First-principles data

* C8H6Br2Cl2CuN4 in P21/c: r²SCAN+rVV10 vib. entropy (50 K) 60 J/(mol K), vib. entropy (100 K) 145 J/(mol K), vib. entropy (200 K) 271 J/(mol K), vib. entropy (298 K) 370 J/(mol K), vib. entropy (600 K) 607 J/(mol K), vib. entropy (1000 K) 833 J/(mol K)
* Ca$_3$MgIn$_3$ in No. 12: r²SCAN energy above hull (E$_{hull}$) 49 meV atom⁻¹, atomisation energy per atom 2.63 eV per atom, density of states at the Fermi level 0.64 per eV per atom, γ$_{band}$ 10.57 mJ/(mol K²), mass density 3.89 g/cc
* ZrNiGe in No. 129: PBEsol+DMFT electronic specific heat coefficient 4.950 mJ/(mol K²)
* HfZr$_3$S$_8$ in No. 166: r²SCAN+rVV10 vib. entropy (50 K) 38 J/(mol K), vib. entropy (100 K) 107 J/(mol K), vib. entropy (200 K) 244 J/(mol K), vib. entropy (298 K) 346 J/(mol K), vib. entropy (600 K) 544 J/(mol K), vib. entropy (1000 K) 695 J/(mol K)
* Hf$_2$Ta$_5$Fe$_6$ in No. 166: r²SCAN energy above hull (E$_{hull}$) 55 meV atom⁻¹, atomisation energy per atom 6.29 eV per atom, density of states at the Fermi level 0.77 per eV per atom, γ$_{band}$ 23.7 mJ/(mol K²), mass density 13.39 g/cc, ΔE$_f$ with SOC -0.102 eV per atom
* BaAg$_2$SnTe$_4$ in No. 23: r²SCAN+rVV10 energy above hull (E$_{hull}$) 35 meV atom⁻¹, atomisation energy per atom 3.39 eV per atom, density of states at the Fermi level 0.03 per eV per atom, γ$_{band}$ 0.56 mJ/(mol K²), mass density 6.08 g/cc, ΔE$_f$ with SOC -0.625 eV per atom
* C15 KBi$_2$: r²SCAN+rVV10 energy above hull (E$_{hull}$) 0.0 meV atom⁻¹, atomisation energy per atom 2.36 eV per atom, density of states at the Fermi level 0.38 per eV per atom, γ$_{band}$ 2.70 mJ/(mol K²), mass density 7.17 g/cc
* Na$_2$ScPaSe$_4$ in No. 10: r²SCAN energy above hull (E$_{hull}$) 31 meV atom⁻¹, atomisation energy per atom 4.50 eV per atom, density of states at the Fermi level 0.37 per eV per atom, γ$_{band}$ 6.88 mJ/(mol K²), mass density 5.38 g/cc, ΔE$_f$ with SOC -1.662 eV per atom
* BaCaZnSb$_2$ in No. 36: r²SCAN+rVV10 constant-volume heat capacity at 50 K 58.5 J/(mol K), constant-volume heat capacity at 100 K 98.0 J/(mol K), constant-volume heat capacity at 200 K 117.0 J/(mol K), constant-volume heat capacity at 298 K 121.0 J/(mol K), constant-volume heat capacity at 600 K 124.0 J/(mol K), constant-volume heat capacity at 1000 K 124.5 J/(mol K)
* NaLiBe$_3$O$_4$ in No. 87: r²SCAN, harmonic ratio of upper to lower edge energy of the lowest-energy phonon gap with the r2SCAN meta-GGA (taken as 1 if gapless) 1.05, r2SCAN-calculated energy of zero-point motion 96.7 meV atom⁻¹, phonon entropy at 298 K calculated with r2SCAN 100.8 J/(mol K)
* Sr$_3$Ni$_2$Ga$_3$ in No. 12: r²SCAN energy above hull (E$_{hull}$) 47 meV atom⁻¹, atomisation energy per atom 3.29 eV per atom, density of states at the Fermi level 0.47 per eV per atom, γ$_{band}$ 8.80 mJ/(mol K²), mass density 5.03 g/cc
* La3Pd6Ga2 in Im-3m: r²SCAN energy above hull (E$_{hull}$) 47 meV atom⁻¹, atomisation energy per atom 4.67 eV per atom, density of states at the Fermi level 0.64 per eV per atom, γ$_{band}$ 16.5 mJ/(mol K²), mass density 8.89 g/cc
* Y2CoSi2 in C2/m: r²SCAN energy above hull (E$_{hull}$) 18 meV atom⁻¹, atomisation energy per atom 5.23 eV per atom, density of states at the Fermi level 0.53 per eV per atom, γ$_{band}$ 6.20 mJ/(mol K²), mass density 5.15 g/cc
* Y$_2$Si$_4$CN$_6$ in No. 14: r²SCAN vib. entropy (50 K) 9 J/(mol K), vib. entropy (100 K) 35 J/(mol K), vib. entropy (200 K) 104 J/(mol K), vib. entropy (298 K) 172 J/(mol K), vib. entropy (600 K) 342 J/(mol K), vib. entropy (1000 K) 493 J/(mol K)
* β-GaSe in P63/mmc: r²SCAN+rVV10 vib. entropy (50 K) 8.8 J/(mol K), vib. entropy (100 K) 25.2 J/(mol K), vib. entropy (200 K) 52.0 J/(mol K), vib. entropy (298 K) 70.0 J/(mol K), vib. entropy (600 K) 103.8 J/(mol K), vib. entropy (1000 K) 129.0 J/(mol K) [measured: standard entropy = 70.3 J/(mol K) (298 K)]
* Mg$_6$RhCu$_5$ in No. 65: r²SCAN energy above hull (E$_{hull}$) 63 meV atom⁻¹, atomisation energy per atom 3.07 eV per atom, density of states at the Fermi level 0.34 per eV per atom, γ$_{band}$ 9.5 mJ/(mol K²), mass density 5.19 g/cc
* C14 YOs2 in P63/mmc: r²SCAN energy above hull (E$_{hull}$) 0.0 meV atom⁻¹, atomisation energy per atom 7.12 eV per atom, density of states at the Fermi level 1.00 per eV per atom, γ$_{band}$ 7.11 mJ/(mol K²), mass density 14.54 g/cc, ΔE$_f$ with SOC -0.357 eV per atom [measured: Sommerfeld coefficient = 11.1 mJ/(mol K²) (from the heat capacity, on a polycrystal), formation enthalpy = -74.4 kJ/mol, or -0.257 eV/atom (powder, direct synthesis calorimetry at 1473 K)]
* Cs$_7$Au$_5$O$_2$ in No. 71: r²SCAN constant-volume heat capacity at 50 K 255 J/(mol K), constant-volume heat capacity at 100 K 301 J/(mol K), constant-volume heat capacity at 200 K 328 J/(mol K), constant-volume heat capacity at 298 K 337 J/(mol K), constant-volume heat capacity at 600 K 346 J/(mol K), constant-volume heat capacity at 1000 K 349 J/(mol K)
* Mg$_2$Mn$_3$CrS$_8$ in No. 12: r²SCAN energy above hull (E$_{hull}$) 56 meV atom⁻¹, atomisation energy per atom 3.99 eV per atom, density of states at the Fermi level 0.19 per eV per atom, γ$_{band}$ 6.4 mJ/(mol K²), mass density 3.23 g/cc
* YMoN3 in C2/c: r²SCAN constant-volume heat capacity at 50 K 15.0 J/(mol K), constant-volume heat capacity at 100 K 40.0 J/(mol K), constant-volume heat capacity at 200 K 73.5 J/(mol K), constant-volume heat capacity at 298 K 91.5 J/(mol K), constant-volume heat capacity at 600 K 113.0 J/(mol K), constant-volume heat capacity at 1000 K 120.0 J/(mol K)
* TiPtSi in Pnma: GGA-PBEsol minimum optical phonon frequency ω$_{min}$ at the Γ point (imaginary modes negative) 78.58 1/cm, average linear CTE at 300 K 7.561 ppm/K, mean Gruneisen parameter ⟨γ⟩ (300 K) 1.850, constant-pressure heat capacity (Cp) at 300 K 67.02 J/(mol K), entropy (298.15 K) 80.07 J/(mol K)
* CaAgAl$_4$ in No. 12: r²SCAN energy above hull (E$_{hull}$) 101 meV atom⁻¹, atomisation energy per atom 3.37 eV per atom, density of states at the Fermi level 0.37 per eV per atom, γ$_{band}$ 5.22 mJ/(mol K²), mass density 3.53 g/cc
* CrSnIrO$_6$ in No. 102: r²SCAN+U constant-volume heat capacity at 50 K 15.3 J/(mol K), constant-volume heat capacity at 100 K 54.0 J/(mol K), constant-volume heat capacity at 200 K 120.6 J/(mol K), constant-volume heat capacity at 298 K 160.2 J/(mol K), constant-volume heat capacity at 600 K 204.3 J/(mol K), constant-volume heat capacity at 1000 K 216.9 J/(mol K)
* amorphous LaHfO$_x$N$_y$ (La:Hf = 56:44, O:N = 87:13): r²SCAN+rVV10 (remark: a learned potential made the glass) phonon entropy S$_{ph}$ (T = 300 K) 2.92 k_B per atom, energy of zero-point motion 56.6 meV atom⁻¹